DFT results

We ran HSE on PaI<sub>5</sub>Br (No. 44) and found that its calculated E<sub>g</sub> is 0.00 eV.
When half-Heusler lanthanum platinum bismuthide is calculated with HSE, the calculated E<sub>g</sub> is 0.00 eV.
We ran GGA-PBEsol on GaIn<sub>3</sub>PtPd (No. 28) (m/n superlattice, m = 2, n = 2) and found that its calculated E<sub>g</sub> is 0.00 eV.
We ran HSE on Zn<sub>4</sub>P<sub>6</sub>Se<sub>18</sub> (No. 12) and found that its calculated E<sub>g</sub> is 1.74 eV.
We ran r2SCANh on La17Bi6ScO36 (P1) and found that its calculated E<sub>g</sub> is 3.80 eV.
When the (0001) facet of cobalt (Co) (No. 191) (film thickness 5.6 Å) is calculated with HSE, the calculated E<sub>g</sub> is 0.00 eV. Experiment gives bulk Co (P63/mmc) a band gap of 0 eV (a metal, no gap).
We ran HSE on Sn<sub>4</sub>Se<sub>3</sub>S (No. 160) and found that its calculated E<sub>g</sub> is 0.60 eV. In the lab, Sn4Se3S (alloy, Pnma) shows a band gap of 0.94 eV (300 K).
When a random mixed crystal of InNb<sub>0.25</sub>Ta<sub>0.75</sub>O<sub>4</sub> (No. 13) is calculated with HSE, the calculated E<sub>g</sub> is 5.09 eV.
We ran HSE on TlI-type tin monosulfide and found that its calculated E<sub>g</sub> is 0.56 eV. In experiments on SnS (orthorhombic, Pnma), the band gap is 1.09 eV (300 K).
We ran WC on the RuNb<sub>4</sub> (001) surface (No. 12) (film thickness 8.5 Å) and found that its calculated E<sub>g</sub> is 0.00 eV.
When Sc4AlGe7 (I-4m2) is calculated with r²SCAN, the calculated E<sub>g</sub> is 0.00 eV.
When Ti2MoSeTe5 (Cm) is calculated with PBEsol+DMFT, the calculated E<sub>g</sub> is 0.00 eV.
We ran HISS on AgCuCa<sub>10</sub> (No. 139) ((110) plane strained biaxially by -1.2%) and found that its calculated E<sub>g</sub> is 0.00 eV.
When CuMn<sub>2</sub>P<sub>2</sub>O<sub>8</sub> (No. 2) is calculated with HSE, the calculated E<sub>g</sub> is 2.75 eV.
We ran HSE on AuCoTe<sub>4</sub> (No. 12) and found that its calculated E<sub>g</sub> is 0.00 eV.
We ran HSE on KMn(SO4)2 (P-1) and found that its calculated E<sub>g</sub> is 2.81 eV.
When NaFr<sub>2</sub>At (No. 123) is calculated with HSE, the calculated E<sub>g</sub> is 0.00 eV.
We ran GGA-PBEsol on ZnAg<sub>2</sub>SiSe<sub>2</sub>Te<sub>2</sub> (No. 5) and found that its calculated E<sub>g</sub> is 0.25 eV.
We ran HSEsol on Ti2Ni2InSb (I-42d) and found that its calculated E<sub>g</sub> is 0.60 eV.
We ran HSE on Cu<sub>2</sub>Ca<sub>2</sub>SbP (No. 187) and found that its calculated E<sub>g</sub> is 0.18 eV.
When Hf4Sn2Bi3Sb3 (Fmm2) is calculated with HSE03, the calculated E<sub>g</sub> is 0.00 eV.
We ran HSE on SrB<sub>2</sub>PbO<sub>6</sub> (No. 148) ((0001) plane strained biaxially by +3%) and found that its calculated E<sub>g</sub> is 3.53 eV.
We ran HSE on VCuCsCl<sub>6</sub> (No. 5) and found that its calculated E<sub>g</sub> is 2.55 eV.
We ran HSE on AgDyLa<sub>2</sub> (No. 139) and found that its calculated E<sub>g</sub> is 0.00 eV.